{"formula": "La4IrPt2", "sg": "C2/m", "xc": "DFT (r2SCAN)", "convex hull distance ΔE_hull [meV/atom]": 56, "cohesive energy [eV per atom]": 5.85, "density of states at the Fermi energy [per eV per atom]": 0.62, "γ_bare [mJ/(mol K²)]": 10.22, "ρ_calc [g/cm³]": 9.02, "formation energy E_f calculated with spin–orbit coupling (SOC) [eV per atom]": -0.925}
{"formula": "PdNi5", "sg": "P-3m1", "xc": "PBEsol+DMFT", "Sommerfeld coefficient [mJ/(mol K²)]": 152.58}
{"formula": "Ca6InSi2", "sg": "Immm", "xc": "DFT (r2SCAN)", "convex hull distance ΔE_hull [meV/atom]": 51, "cohesive energy [eV per atom]": 3.16, "density of states at the Fermi energy [per eV per atom]": 0.48, "γ_bare [mJ/(mol K²)]": 10.17, "ρ_calc [g/cm³]": 2.55}
{"formula": "Mg2Ir", "sg": "I4/mcm", "xc": "DFT (r2SCAN)", "convex hull distance ΔE_hull [meV/atom]": 32, "cohesive energy [eV per atom]": 3.85, "density of states at the Fermi energy [per eV per atom]": 0.43, "γ_bare [mJ/(mol K²)]": 3.00, "ρ_calc [g/cm³]": 7.15, "formation energy E_f calculated with spin–orbit coupling (SOC) [eV per atom]": -0.327}
{"formula": "RbNa2NbO4", "sg": "I-42m", "xc": "DFT (r2SCAN)", "isochoric heat capacity C_V at T = 50 K [J/(mol K)]": 42.4, "isochoric heat capacity C_V at T = 100 K [J/(mol K)]": 92.8, "isochoric heat capacity C_V at T = 200 K [J/(mol K)]": 141.6, "isochoric heat capacity C_V at T = 298 K [J/(mol K)]": 164.0, "isochoric heat capacity C_V at T = 600 K [J/(mol K)]": 188.0, "isochoric heat capacity C_V at T = 1000 K [J/(mol K)]": 195.2}
{"formula": "HfZrTi2As2", "sg": "Cmmm", "xc": "PBEsol+DMFT", "Sommerfeld coefficient [mJ/(mol K²)]": 7.908}
{"formula": "Ti3Co4Cu", "sg": "R-3m", "xc": "DFT (r2SCAN)", "convex hull distance ΔE_hull [meV/atom]": 29, "cohesive energy [eV per atom]": 4.88, "density of states at the Fermi energy [per eV per atom]": 0.43, "γ_bare [mJ/(mol K²)]": 8.08, "ρ_calc [g/cm³]": 7.35}
{"formula": "NiPdPt2", "sg": "P4/mmm", "xc": "DFT (r2SCAN)", "convex hull distance ΔE_hull [meV/atom]": 0.0, "cohesive energy [eV per atom]": 5.15, "density of states at the Fermi energy [per eV per atom]": 0.70, "γ_bare [mJ/(mol K²)]": 6.60, "ρ_calc [g/cm³]": 16.32, "formation energy E_f calculated with spin–orbit coupling (SOC) [eV per atom]": -0.111}
{"formula": "hexagonal diamond Si", "sg": "P63/mmc", "xc": "DFT (r2SCAN)", "300 K volume [Å³/atom]": 20.28, "density ρ at T = 300 K [g/cm³]": 2.30, "bulk modulus K_0 in the static approximation [GPa]": 97, "bulk modulus at 0 K [GPa]": 95, "bulk modulus at 300 K [GPa]": 95, "constant-pressure heat capacity at 300 K [J/(mol K)]": 19.9, "lab value": "Si (Fd-3m): volume 20.02 Å³/atom (300 K, diffraction), density 2.33 g/cm³ (bulk), heat capacity 20 J/(mol K) (at STP); Si (cubic diamond, Fd-3m): bulk modulus 98 GPa (298 K)"}
{"formula": "LiCaVO4", "sg": "Cmcm", "xc": "DFT (r2SCAN)", "phonon entropy at 50 K [J/(mol K)]": 6.3, "phonon entropy at 100 K [J/(mol K)]": 28.7, "phonon entropy at 200 K [J/(mol K)]": 83.3, "phonon entropy at 298 K [J/(mol K)]": 130.2, "phonon entropy at 600 K [J/(mol K)]": 232.4, "phonon entropy at 1000 K [J/(mol K)]": 316.4}
{"formula": "MgHf2Pd3", "sg": "P4/mmm", "xc": "DFT (r2SCAN)", "convex hull distance ΔE_hull [meV/atom]": 40, "cohesive energy [eV per atom]": 5.12, "density of states at the Fermi energy [per eV per atom]": 0.66, "γ_bare [mJ/(mol K²)]": 9.30, "ρ_calc [g/cm³]": 11, "formation energy E_f calculated with spin–orbit coupling (SOC) [eV per atom]": -0.663}
{"formula": "CuIn2PSe2", "sg": "I-4m2", "xc": "r2SCAN+rVV10", "isochoric heat capacity C_V at T = 50 K [J/(mol K)]": 54.0, "isochoric heat capacity C_V at T = 100 K [J/(mol K)]": 97.8, "isochoric heat capacity C_V at T = 200 K [J/(mol K)]": 130.8, "isochoric heat capacity C_V at T = 298 K [J/(mol K)]": 140.4, "isochoric heat capacity C_V at T = 600 K [J/(mol K)]": 147.0, "isochoric heat capacity C_V at T = 1000 K [J/(mol K)]": 148.8}